DFT results

In the lab, AgY (Pm-3m) shows a volume of 23.52 Å³/atom (diffraction). When cubic AgY (space group Pm-3m, #221) is calculated with BLYP, the average volume per atom is 24.8 Å3/atom.